DFT results

r2SCAN meta-GGA run on NiVP in Pnma finished: crystal density = 6.67 g cm⁻³, E_compound − E_competing phases = -38 meV per atom, E_coh = 5.07 eV/atom, density of states at the Fermi level = 0.50 per eV per atom
r2SCAN meta-GGA run on Ti3TaIn2C2 in P3m1 finished: computed band gap = 0.00 eV
r2SCAN meta-GGA run on SrSi2S5 in Fd-3m finished: crystal density = 2.64 g cm⁻³, E_compound − E_competing phases = -4 meV per atom, E_coh = 4.47 eV/atom
MACE-MPA-0 (machine-learned potential) run on B2 PdCu in Pm-3m finished: mean atomic volume = 13.8 Å³/atom; vs measured: volume 13.34 Å³/atom (diffraction)